Simulation summary

KRu2P2 (I4/mmm) | r2SCAN | energy above the hull (EAH): 0.0 meV/atom | E_coh: 4.78 eV/atom | electronic DOS g(E_F): 0.43 per eV per atom | unrenormalised electronic heat capacity coefficient: 5.10 mJ/(mol K²) | ρ: 4.98 g/cm³
Mg6Sn2N (Fm-3m, cubic) | r2SCAN | energy above the hull (EAH): 53 meV/atom | E_coh: 2.77 eV/atom | electronic DOS g(E_F): 0.36 per eV per atom | unrenormalised electronic heat capacity coefficient: 7.56 mJ/(mol K²) | ρ: 3.85 g/cm³ | formation energy E_f calculated with spin–orbit coupling (SOC): -0.378 eV/atom
Si3CO8 (C2, monoclinic) | PBEsol | ⟨ε_∞⟩: 2.592 | direction-averaged CLTE at room temperature: 12.80 ppm/K | thermodynamic Grüneisen parameter γ_th at room temperature: 0.607 | heat capacity C_p at room temperature: 171.8 J/(mol K) | entropy at 298.15 K: 159.1 J/(mol K) | orientationally averaged refractive index in the long-wavelength limit: 1.610
Rh2Ag (P-3m1, trigonal) | PBEsol+DMFT | coefficient of the T-linear term in the electronic heat capacity: 9.732 mJ/(mol K²)
Mo2SbS2 (P21/m, monoclinic) | r²SCAN, harmonic | first phonon band gap edge ratio from r2SCAN (upper/lower, 1 when there is no gap): 1.27 | zero-point energy E_ZP from r2SCAN phonons: 43.9 meV/atom | lattice vibrational entropy (r2SCAN, T = 298 K): 134.5 J/(mol K)
VS (Pnma), (110) surface, 4.1 Å film | PBEsol+DMFT | coefficient of the T-linear term in the electronic heat capacity: 5.130 mJ/(mol K²)
YbNi4P2 (P42/mnm, tetragonal) | r2SCAN | energy above the hull (EAH): 0.0 meV/atom | E_coh: 4.73 eV/atom | electronic DOS g(E_F): 0.82 per eV per atom | unrenormalised electronic heat capacity coefficient: 13.58 mJ/(mol K²) | ρ: 8.89 g/cm³ | formation energy E_f calculated with spin–orbit coupling (SOC): -0.828 eV/atom; vs experimental value: Sommerfeld coefficient = 2002 mJ/(mol K²) (roughly, well below the Curie temperature, from the heat capacity, on a polycrystal)
TaCo2 (Fd-3m, cubic), -3% strain applied along the [111] axis | PBEsol+DMFT | coefficient of the T-linear term in the electronic heat capacity: 17.646 mJ/(mol K²)
Al2AsSb (Pmm2) | PBEsol | minimum optical phonon frequency ω_min at the Γ point (imaginary modes negative): 50.65 1/cm | direction-averaged CLTE at room temperature: 3.495 ppm/K | thermodynamic Grüneisen parameter γ_th at room temperature: 0.447 | heat capacity C_p at room temperature: 90.00 J/(mol K) | entropy at 298.15 K: 124.16 J/(mol K)
Ag4ZnAl3 (I4/mmm, tetragonal) | r2SCAN | energy above the hull (EAH): 57 meV/atom | E_coh: 2.96 eV/atom | electronic DOS g(E_F): 0.29 per eV per atom | unrenormalised electronic heat capacity coefficient: 5.44 mJ/(mol K²) | ρ: 7.43 g/cm³
vacancy-ordered double perovskite Cs2TcCl6 | r²SCAN+rVV10 | phonon entropy S_ph(50 K): 62.1 J/(mol K) | phonon entropy S_ph(100 K): 146.7 J/(mol K) | phonon entropy S_ph(200 K): 270.0 J/(mol K) | phonon entropy S_ph(298 K): 351.9 J/(mol K) | phonon entropy S_ph(600 K): 504.0 J/(mol K) | phonon entropy S_ph(1000 K): 617.4 J/(mol K)
La2PdZn3Al4 (P-4m2, tetragonal) | r2SCAN | energy above the hull (EAH): 36 meV/atom | E_coh: 3.65 eV/atom | electronic DOS g(E_F): 0.41 per eV per atom | unrenormalised electronic heat capacity coefficient: 9.6 mJ/(mol K²) | ρ: 5.75 g/cm³
Hf2CN (R-3m, rhombohedral) | r²SCAN, harmonic | first phonon band gap edge ratio from r2SCAN (upper/lower, 1 when there is no gap): 1.95 | zero-point energy E_ZP from r2SCAN phonons: 63.8 meV/atom | lattice vibrational entropy (r2SCAN, T = 298 K): 84.4 J/(mol K)
Bi2O2Se (I4/mmm, tetragonal) | r2SCAN | C_V,m at 50 K: 46.5 J/(mol K) | C_V,m at 100 K: 73.5 J/(mol K) | C_V,m at 200 K: 101.0 J/(mol K) | C_V,m at 298 K: 112.0 J/(mol K) | C_V,m at 600 K: 121.5 J/(mol K) | C_V,m at 1000 K: 123.5 J/(mol K)
Nb2Ir3Zn (P4/mmm, tetragonal) | PBEsol+DMFT | coefficient of the T-linear term in the electronic heat capacity: 10.680 mJ/(mol K²)
NiPtAu2Sn6 (P21/c) | r2SCAN | energy above the hull (EAH): 69 meV/atom | E_coh: 3.84 eV/atom | electronic DOS g(E_F): 0.36 per eV per atom | unrenormalised electronic heat capacity coefficient: 8.4 mJ/(mol K²) | ρ: 10.16 g/cm³ | formation energy E_f calculated with spin–orbit coupling (SOC): -0.166 eV/atom
FeTi4(PO4)6 (P-1, triclinic) | r²SCAN+U | C_V,m at 50 K: 74 J/(mol K) | C_V,m at 100 K: 214 J/(mol K) | C_V,m at 200 K: 427 J/(mol K) | C_V,m at 298 K: 560 J/(mol K) | C_V,m at 600 K: 749 J/(mol K) | C_V,m at 1000 K: 822 J/(mol K)
Sc5Ir4Si10 (P4/mbm) | r2SCAN | energy above the hull (EAH): 0.0 meV/atom | E_coh: 5.91 eV/atom | electronic DOS g(E_F): 0.37 per eV per atom | unrenormalised electronic heat capacity coefficient: 16.5 mJ/(mol K²) | ρ: 6.80 g/cm³ | formation energy E_f calculated with spin–orbit coupling (SOC): -0.893 eV/atom
SmNi2P2 (Fmmm, orthorhombic) | PBEsol+DMFT | coefficient of the T-linear term in the electronic heat capacity: 4.495 mJ/(mol K²)
AgSbP2S6 (P-1, triclinic) | r²SCAN+rVV10 | phonon entropy S_ph(50 K): 47 J/(mol K) | phonon entropy S_ph(100 K): 115 J/(mol K) | phonon entropy S_ph(200 K): 226 J/(mol K) | phonon entropy S_ph(298 K): 307 J/(mol K) | phonon entropy S_ph(600 K): 468 J/(mol K) | phonon entropy S_ph(1000 K): 592 J/(mol K)
SrMg5Sn3 (Cmcm) | r2SCAN | energy above the hull (EAH): 52 meV/atom | E_coh: 2.58 eV/atom | electronic DOS g(E_F): 0.08 per eV per atom | unrenormalised electronic heat capacity coefficient: 1.80 mJ/(mol K²) | ρ: 3.84 g/cm³ | formation energy E_f calculated with spin–orbit coupling (SOC): -0.346 eV/atom
LaNi2Si (R-3m) | PBEsol+DMFT | coefficient of the T-linear term in the electronic heat capacity: 6.844 mJ/(mol K²)
SrScAsH2 (Cmcm, orthorhombic) | r2SCAN | energy above the hull (EAH): 0.0 meV/atom | E_coh: 3.76 eV/atom | electronic DOS g(E_F): 0.005 per eV per atom | unrenormalised electronic heat capacity coefficient: 0.055 mJ/(mol K²) | ρ: 4.08 g/cm³
La3Ni8Al (R3m, rhombohedral) | r2SCAN | energy above the hull (EAH): 79 meV/atom | E_coh: 4.65 eV/atom | electronic DOS g(E_F): 0.57 per eV per atom | unrenormalised electronic heat capacity coefficient: 16.2 mJ/(mol K²) | ρ: 8.27 g/cm³